Simulation summary

crystal, space group, system, measured, theory, mean atomic volume [Å³/atom]
B3F11Na2, P1, -, -, r2SCAN, 12.9
Ca2TeZn, Fm-3m, -, -, r²SCAN+rVV10, 26.8
BaCrO2, Cmcm, -, -, r²SCAN+U, 16.8
Mn2O3, R-3, -, Mn2O3 (Ia-3): volume 10.43 Å³/atom (diffraction), HSE06, 10.2
KMnO2, Cmc21, -, -, r²SCAN+U+rVV10, 12.9
Br6Cs2Ir, Fm-3m, -, -, r²SCAN+rVV10, 32.4
HgI4, C2/c, no spin, -, r²SCAN+rVV10, 42.0
MoPt2, Immm, -, volume 15.06 Å³/atom (diffraction), PBEsol, 14.9
CHf2P, R-3m, -, -, optB88-vdW, 15.2
CaVO2, Fd-3m, -, -, r2SCAN, 11.5
fluorite CdF2, Fm-3m, +1.6% biaxial strain in the (001) plane, unstrained CdF2 (Fm-3m): volume 13.03 Å³/atom (diffraction), MS2, 13.4
La2P4Y3, R-3m, -, -, r2SCAN, 26.7
OsS2, Pnnm, -, OsS2 (Pa-3): volume 14.79 Å³/atom (diffraction), PBEsol, 15.2
orthorhombic RuTe2, -, -, volume 22.66 Å³/atom (diffraction), PBE, 23.4
Ba3Cl3P, Pm-3m, -, -, r²SCAN+rVV10, 36.8
Al2Ge2La, P-3m1, -, volume 22.43 Å³/atom (diffraction), PBE, 23.0